Formula; Space group; Case; Theory; Remark; Result; measured
D022 VAl₃; -; -2.4% uniaxial strain along [110]; PBEsol; -; lowest zone-centre optic mode frequency (negative when imaginary) 223.7 cm⁻¹; -
TlI; P6₃/mmc; -; r²SCAN+rVV10; -; "mass per unit volume 5.24 g cm⁻³; cohesive energy E_c 2.49 eV/atom"; "TlI (Cmcm): cohesive energy 425 kJ/mol (heats of formation); TlI (phase not stated): density 7.1 g/cm³ (one of two forms listed, form not named)"
perovskite KMgF₃; Pm-3m; -; PBE+D3; -; "theoretical max. energy gap near E_F 7.277 eV; theoretical occupied-unoccupied gap 7.277 eV"; -
TiNbIn₂; P4/mmm; -; r2SCAN; -; magnetization M 0.00 μB per atom; -
Li₂HgSnTe₄; I-42m; -; r²SCAN+rVV10; -; V/N 32.3 A^3/atom; -
Ra₃(PO₄)₂; R-3m; -; r2SCAN; -; magnetization M 0.00 μB per atom; -
Ca3Sb5AsO18; P321; -; r2SCAN; -; electron effective mass m* 0.39 m_e; -
ScBiSb2Se3Te3; Pm; sheet, 1 layer; PET-MAD-S 1.6+D3(BJ) (machine-learned potential); -; cleavage energy E_cl 0.33 J m⁻²; -
NaCu₄S₃; Cmcm; -; PBE; -; "mass per unit volume 4.43 g cm⁻³; ΔE vs. competing phases 46 meV per atom; cohesive energy E_c 3.38 eV/atom; density of states at the Fermi level 0.32 per eV per atom"; -
rock-salt TiC; Fm-3m; -0.8% biaxial strain in the (001) plane; PET-OMat-S (machine-learned potential); -; V/N 10.1 A^3/atom; unstrained TiC (Fm-3m): volume 10.13 Å³/atom (diffraction)
graphite (C); P6₃/mmc; at 8 GPa; rev-vdW-DF2; -; "modulus of rigidity (Hill average) 147.6 GPa; Hill Young's modulus E_H 362.2 GPa; single-crystal elastic constant C11 1231 GPa; single-crystal elastic constant C12 230.8 GPa; single-crystal elastic constant C13 -0.43 GPa; single-crystal elastic constant C33 121.7 GPa"; C (graphite, P63/mmc) at ambient pressure: shear modulus 9.7 GPa (polycrystal, 298 K, isotropic graphite, extrapolated to zero porosity), Young's modulus 1000 GPa (single crystal, whisker, tensile along whisker axis), C11 1060 GPa (single crystal, 293 K), C12 180 GPa (300 K), C13 15 GPa (velocity of sound), C33 36 GPa
LiTaF₃; R-3; -; LDA+U; doubtful; hole effective mass (harmonic mean over directions) 0.229 m_e; -